Formula & Symmetry & Case & Theory & Remark & Result & lab value \\
\hline
non-crystalline antimony-sulfur (32 at.% Sb and 68 at.% S) & - & - & r²SCAN+rVV10 & - & density (d) 3.766 g cm⁻³; average distance between bonded atoms 2.446 Å & - \\
orthorhombic BaAu$_2$SnSe$_4$ & No. 23 & - & DD-RSH-CAM & - & calculated band gap 1.93 eV & - \\
cubic PtAl (100) on top of tetragonal HfO$_2$ (001) & - & - & r²SCAN+rVV10 & this method failed a lab check: work of separation & interface separation energy 1.83 J m⁻² & - \\
TlPbBiCl6 & P-31c & - & r²SCAN + spin-orbit coupling & - & E$_g$ (r2SCAN+SOC) 2.39 eV & - \\
In4BP5 & R3m & - & r²SCAN & - & electronic density of states near the Fermi level (within about 0.2 eV) 0.029 states/eV per atom & - \\
trigonal AlSiO$_3$ & No. 162 & - & r²SCAN & - & energy above hull (E$_{hull}$) 82 meV/atom; cohesive energy 6.29 eV atom⁻¹; theoretical density 3.19 g cm⁻³ & - \\
Ca3Ni2In7 & Cmmm & - & r²SCAN & - & nickel 3d occupation number per atom 8.9; centre of gravity of the occupied Ni 3d states with respect to the Fermi energy -1.75 eV; indium 5s occupation number per atom 1.3; centre of gravity of the occupied In 5s states with respect to the Fermi energy -5.41 eV; indium 5p occupation number per atom 2.4; centre of gravity of the occupied In 5p states with respect to the Fermi energy -2.49 eV & - \\
monoclinic Y$_3$Au$_2$In$_4$ & No. 12 & - & r²SCAN & - & Fermi-level DOS projected onto Y 4d orbitals (per eV per Y atom) 0.81; Fermi-level DOS projected onto Au 5d orbitals (per eV per Au atom) 0.082; Fermi-level DOS projected onto In 5s orbitals (per eV per In atom) 0.026; Fermi-level DOS projected onto In 5p orbitals (per eV per In atom) 0.20 & - \\
orthorhombic Mg$_3$Ir$_2$Si$_3$ & No. 62 & - & r²SCAN & - & g(E$_F$) 0.26 per eV per atom & - \\
orthorhombic BaIBr & No. 62 & - & PBEsol, with HSE06's band energies & - & percentage of n-type resistivity due to acoustic-phonon scattering, rounded to the nearest 5% 0.00 %; electron transport lifetime τ$_{tr}$ 7 fs; mobility of electrons along the most favourable axis, calculated with full matrix elements 24 cm²/(V s); magnitude of the Seebeck coefficient at an electron concentration of 10¹⁸ cm⁻³ in that model 410 μV/K; HSE06 electron DOS effective mass 0.52 m_e; relative contribution of acoustic modes to the resistivity of holes, to the nearest 5% 0.00 % & - \\
tetragonal Mg$_4$MnAu$_5$ & No. 123 & - & r²SCAN & - & g(E$_F$) 0.29 per eV per atom & - \\
rhombohedral BaHgO$_2$ & No. 166 & - & HSE & - & volume per atom 23.9 Å³ per atom & BaHgO2 (P6322): volume 20.59 Å³/atom (diffraction) \\
tetragonal Yb$_2$AlSi$_2$ & No. 127 & - & r²SCAN & - & reflectivity at 450 nm 50 %; reflectivity at 550 nm 43 %; reflectivity at 633 nm 45 %; reflectivity at 650 nm 46 % & - \\
PbAsF5 & P1 & - & r²SCAN & - & energy above hull (E$_{hull}$) 43 meV/atom; cohesive energy 3.79 eV atom⁻¹; theoretical density 5.99 g cm⁻³; spin-orbit-corrected formation energy per atom -2.294 eV atom⁻¹ & - \\
monoclinic LaSbS$_2$Br$_2$ & No. 14 & sulfur monovacancy, atomic position 4e: 0.16, 0.07, 0.81 & r²SCAN+rVV10 with HSE06 band edges & further charges may be stable & (2+/+) double donor level above the valence band 1.14 eV; (2+/+) double donor level below the conduction band 1.85 eV; (+/0) donor level above the valence band 1.37 eV; (+/0) donor level below the conduction band 1.62 eV & - \\
orthorhombic MgZn$_2$S$_3$ & No. 44 & zinc monovacancy & r²SCAN with HSE06 band edges & further charges may be stable & (2+/0) transition level above the valence band 0.79 eV; (2+/0) transition level below the conduction band 2.91 eV; (-/2-) double acceptor level above the valence band 1.66 eV; (-/2-) double acceptor level below the conduction band 2.04 eV & - \\
tetragonal YCu$_2$Al$_2$ & No. 139 & - & r²SCAN & - & yttrium 4d occupation number per atom 2.1; centre of gravity of the occupied Y 4d states with respect to the Fermi energy -2.12 eV; copper 3d occupation number per atom 9.7; centre of gravity of the occupied Cu 3d states with respect to the Fermi energy -3.51 eV; aluminum 3p occupation number per atom 2.5; centre of gravity of the occupied Al 3p states with respect to the Fermi energy -3.10 eV & - \\
trigonal LaMg$_2$Bi$_2$ & No. 164 & - & r²SCAN+rVV10 & - & distance between the nearest magnesium and bismuth atoms 2.89 Å; distance between the nearest lanthanum and bismuth atoms 3.37 Å & - \\
monoclinic CsAuSiSe$_3$ & No. 12 & - & r²SCAN+rVV10 & - & distance between the nearest silicon and selenium atoms 2.26 Å; distance between the nearest gold and selenium atoms 2.42 Å; distance between the nearest cesium and selenium atoms 3.74 Å & - \\
Mn3Sb2O4I4 & Cmce & - & r²SCAN+U+rVV10 and HSE06 & - & frequency of the strongest IR mode 517 cm-1; infrared intensity I$_{IR}$ of the strongest IR-active phonon 1663 km/mol; ΣI_IR 6312 km/mol; ω$_{LO}$,max 682 cm-1 & - \\
AlNbO4 & F-43m & - & SevenNet-0 (machine-learned potential) & - & lowest optical-branch frequency at the BZ center (negative for an imaginary mode) 53.16 cm-1 & - \\
monoclinic Na$_2$Cr(AsO$_4$)(CO$_3$) & No. 11 & - & r²SCAN+U & - & volume per atom 12.9 Å³ per atom & - \\
monoclinic Eu$_3$NbO$_6$ & No. 14 & - & r²SCAN & - & average net Bader charge per Eu atom 1.77 e; average net Bader charge per Nb atom 2.83 e; average net Bader charge per O atom -1.36 e & - \\
tetragonal Sr$_2$Pt$_3$Ga$_4$Al & No. 115 & - & r²SCAN & - & Fermi-level DOS projected onto Sr 4d orbitals (per eV per Sr atom) 0.44; Fermi-level DOS projected onto Pt 5d orbitals (per eV per Pt atom) 0.29; Fermi-level DOS projected onto Ga 4s orbitals (per eV per Ga atom) 0.048; Fermi-level DOS projected onto Ga 4p orbitals (per eV per Ga atom) 0.49; Fermi-level DOS projected onto Al 3p orbitals (per eV per Al atom) 0.26 & - \\